Computed values

Calculations on Ca2Au2Cd3 in #12 with r²SCAN yield a volume of 23.5 Å³/atom.

As measured, Nb3Sn (Pm-3n) has a volume of 18.64 Å³/atom (diffraction). With GGA-PBEsol, we obtain for A15 niobium-three-tin a volume of 18.2 Å³/atom.

As measured, Cr3Te4 (C2/m) has a saturation moment per atom of 0.857 μB (approximate, printed per Cr atom). Calculations on Cr3Te4 in C2/m with r2SCAN + SOC yield a spin magnetisation of 0.68 T.

In the lab, Cs2CdGe3S8 (P212121) shows a band gap of 3.38 eV (orthorhombic). Calculations on Cs2CdGe3S8 in #19 (after r2SCAN+rVV10 structural relaxation) with G0W0 from r2SCAN yield a calculated band gap of 4.10 eV.

With HSE06, we obtain for TiAu4Ag in #12 (remark: doubtful: it includes the strain energy of another functional's geometry) a formation energy of -0.17 eV/atom.

With r²SCAN, we obtain for SrCa2Ir in #62 an interband ε2 (0.5 eV) of 37, an interband ε2 (0.75 eV) of 30, an interband ε2 (1 eV) of 23, an interband ε2 (1.25 eV) of 21, an interband ε2 (1.5 eV) of 16 and an interband ε2 (2 eV) of 13.

With r2SCAN+rVV10 with HSE06 band edges, we obtain for Ga-site Mn in ordered GaSb0.75As0.25 in #121 (under the most favorable growth conditions for the defect) a formation energy with Fermi level at valence band top (charge -2) of 2.79 eV.

Calculations on Y2Nb4Ga3C3 in #15 with r²SCAN yield a states at the Fermi level of 0.44 per eV per atom.

Calculations on SrAgBiSe3 in #11 with r2SCAN+rVV10 yield a bulk modulus of 46 GPa.

Calculations on CsKBiO3 in #15 with r²SCAN yield a reflectance (450 nm) of 12 %, a reflectance (550 nm) of 12 %, a reflectance (633 nm) of 10 % and a reflectance (650 nm) of 9 %.

With r2SCAN with HSE06 band edges, we obtain for Cd vacancy in zinc-blende CdS in F-43m (in the growth that favours it most) (remark: further charges may be stable) a formation energy with Fermi level in mid gap of 2.30 eV.

With r²SCAN, we obtain for Bi2Co3O9 in #197 a largest atomic moment of 0.57 μB, a magnetisation of 0.22 T and a lead of parallel spins over the best other order of 12 meV per magnetic atom.